First-principles data

Calculations on Hf [No. 166] with PET-MAD-S 1.6 (machine-learned potential) yield a volume per atom of 22 Å³ per atom. As measured, Hf (P63/mmc) has a volume of 22.35 Å³/atom (diffraction). Calculations on SnTi3CGe3 [No. 156] with DFT (PBEsol) yield a volume per atom of 18 Å³ per atom.